Task: estimate the r²SCAN result for Au₅Ag₂La₄ [P2/m].
Answer: Vzz(Ag) 11.2 ×10²¹ V/m² and Ag quadrupolar asymmetry parameter ηQ 0.62

Task: estimate the r²SCAN result for Ba3SrTa2O9 [P63/m].
Answer: ΔHf -3.3 eV per atom

Task: estimate the r²SCAN result for rock-salt cadmium sulphide (uniaxial [111] strain of -0.5%).
Answer: mean atomic volume 20 Å³/atom
In experiments on unstrained CdS (F-43m), the volume is 24.81 Å³/atom (diffraction).

Task: estimate the r²SCAN result for HfAt₂O₇ [Cmcm].
Answer: minimum At–O interatomic distance 1.96 Å and minimum Hf–O interatomic distance 2.01 Å

Task: estimate the r²SCAN result for Zn₂TeS [I4̄2d].
Answer: bulk modulus B0 62 GPa

Q: What does rVV10 give for lithium perchlorate (LiClO₄) [Pnma]?
A: The ΔHf is -0.6 eV per atom.
In experiments on it, the formation enthalpy is -368.6 kJ/mol.

Q: What does PBEsol+DMFT give for Nb₃HfO₈ [R3̄m] (+2% isotropic strain within the (0001) plane) (remark: doubtful: the run may have ended in a false, metastable or unconverged electronic or spin state)?
A: The largest screened d-shell local moment in the paramagnetic phase is 0.812 μB, the maximum short-time (τ = 0) d-shell moment is 1.589 μB and the quasiparticle mass enhancement is 2.055.

Q: What does r2SCAN + spin-orbit coupling give for AuAsP₂O₈ [C2/m]?
A: The spin-splitting energy ΔE (VB) is 0.00 meV, the VB spin-splitting coefficient α is 0.00 eV Å, the SOC-induced conduction-band spin splitting is 0.00 meV and the conduction band spin splitting parameter αc is 0.00 eV Å.

Q: What does r2SCAN+D3(BJ)-ATM give for ZnLa₂Mg [Fm3̄m]?
A: The average DOS within approximately ±0.2 eV of the Fermi level is 0.943 states/eV per atom and the mean Fermi velocity ⟨vF⟩ is 3.636 10⁵ m/s.

Task: estimate the r²SCAN result for Pt₇Ge₂Sb [I4/mmm].
Answer: 11 component of the elastic stiffness tensor in Voigt notation 265 GPa, 12 component of the elastic stiffness tensor in Voigt notation 191 GPa, 13 component of the elastic stiffness tensor in Voigt notation 172 GPa, 33 component of the elastic stiffness tensor in Voigt notation 220 GPa, 44 component of the elastic stiffness tensor in Voigt notation 50.8 GPa and 66 component of the elastic stiffness tensor in Voigt notation 114 GPa

Task: estimate the r²SCAN result for Os₂ReW₂C [P6̄m2].
Answer: magnetic moment 0.0 μ_B/atom

Task: estimate the r²SCAN result for USiSe [I4/mmm].
Answer: modulus of the U atomic spin moment with SO coupling 1.80 μB and total spin magnetization with SOC 1.89 μB per formula unit